Crystal, Space group, System, experiment, Theory, Remark, Volume per atom [Å^3/atom]
monoclinic YBS3O12, C2/c, -, -, r2SCAN meta-GGA, -, 12
orthorhombic Mo4O11, Pnma, -, volume 15.04 Å³/atom (diffraction), r2SCAN meta-GGA, -, 15
HgGaAsS, Pmn21, -, -, r2SCAN+rVV10, -, 24
HfPtZn2, F-43m, -, -, WC, -, 16
orthorhombic ZnAgMg, Immm, -, -, r2SCAN meta-GGA, -, 17
monoclinic AuNa5O3, C2/m, -, -, r2SCAN meta-GGA, -, 15
YNiGe, Pnma, -, -, r2SCAN meta-GGA, -, 18
monoclinic NbTiTe4, P2/m, -, -, r2SCAN+rVV10, -, 27
monoclinic Fe2Se3O10, C2/c, -, -, r2SCAN+U, -, 14
orthorhombic AuPdV3, Fmm2, -, -, DFT (PBEsol), doubtful: it relaxed to a cell whose proportions differ from the given one's by over 8%, 14
orthorhombic SnK2HCl5, Cmc2_1, -, -, r2SCAN+rVV10, -, 26
orthorhombic AlAg2, Cmmm, -, -, r2SCAN+D3(BJ)-ATM, -, 16
orthorhombic Ni3MnY2Ge4, C222, -, -, DFT (PBEsol), -, 16
Tl2BeBr4, P21/m, -, -, r2SCAN+rVV10, -, 30
tetragonal Sn4CdSe5, I4/m, -, -, DFT (PBEsol), -, 26
MgY3GaSi, I4/mmm, -, -, MS-B86bl, -, 24
Sc4IrIn3, P4/mmm, -, -, r2SCAN meta-GGA, -, 21
orthorhombic Rb2SICl3Br2, Fmm2, -, -, r2SCAN meta-GGA, -, 32
orthorhombic AlGaRuNi, Pmmm, -, -, r2SCAN meta-GGA, -, 13
orthorhombic Hg3TeCl4, Pbca, -, -, r2SCAN+rVV10, -, 27
tetragonal Ta2Pr2CaN6, I4/mmm, -, -, r2SCAN meta-GGA, -, 15
trigonal LuBaO6Br, P312, at 3 GPa, -, vdW-DF2, -, 16
tetragonal RhZrMg2, I4/mmm, -, -, r2SCAN meta-GGA, -, 19
NaSrInCl6, P-31c, -, -, r2SCAN+rVV10, -, 27